formula & space group & system & functional & result & experiment \\
\hline
monoclinic SnCdCu₂STe₃ & Cm, no. 8 & I_Te center (site 2 of 2), substitution level 1/12 & r2SCAN & length of lattice vector a 8.592 Å; lattice parameter b 8.603 Å; cell length c 7.432 Å; ⟨d⟩ from the doped site to its 4 NNs 2.889 Å; atomic volume change ΔΩ/Ω0 1.139 % & - \\
orthorhombic barium disilicide & - & -2% [010] uniaxial strain & r2SCAN & length of lattice vector a 9.131 Å; lattice parameter b 6.616 Å; cell length c 11.64 Å; ρ 3.655 g/cm³; mean distance to the closest neighbouring atom 2.724 Å; minimum first-shell distance around Ba 3.387 Å & BaSi2 (Pnma): a = 8.92, b = 6.75, c = 11.57 Å (diffraction, on the paper's own axes); unstrained BaSi2 (orthorhombic BaSi2 type, Pnma): density 3.68 g/cm³ \\
monoclinic SrBaNH & Cm, no. 8 & +1% biaxial strain parallel to (010) & r2SCAN & length of lattice vector a 6.712 Å; lattice parameter b 11.37 Å; cell length c 6.789 Å; ρ 4.617 g/cm³; mean distance to the closest neighbouring atom 2.652 Å; minimum first-shell distance around N 2.576 Å & - \\
monoclinic WLaSr₂O₆ & C2/m, no. 12 & +0.5% biaxial strain parallel to (001) & r2SCAN & length of lattice vector a 10.18 Å; lattice parameter b 5.975 Å; cell length c 6.014 Å; ρ 6.531 g/cm³; mean distance to the closest neighbouring atom 2.129 Å; minimum first-shell distance around W 1.968 Å & - \\
Ba4Cu3Ge20 & Pm-3n & - & r2SCANh & length of lattice vector a 10.674 Å & a = 10.676 Å (diffraction) \\
hexagonal CoVGe & P6₃/mmc, no. 194 & -1.6% biaxial strain parallel to (0001) & r2SCAN & length of lattice vector a 4.020 Å; cell length c 5.156 Å; ρ 8.398 g/cm³; mean distance to the closest neighbouring atom 2.407 Å; minimum first-shell distance around Ge 2.321 Å; largest Ge–ligand distance in the first coordination shell 2.655 Å & - \\
cubic potassium fluoride & Fm3̄m, no. 225 & - & rev-vdW-DF2 & length of lattice vector a 5.335 Å & a = 5.347 Å (298 K) \\
chalcopyrite-type zinc silicon phosphide & - & -2% [110] uniaxial strain & r2SCAN & length of lattice vector a 5.324 Å; cell length c 10.56 Å; ρ 3.449 g/cm³; mean distance to the closest neighbouring atom 2.270 Å; minimum first-shell distance around P 2.246 Å; largest P–ligand distance in the first coordination shell 2.357 Å & unstrained ZnSiP2 (I-42d): a = 5.4, c = 10.44 Å, density 3.39 g/cm³ (X-ray) \\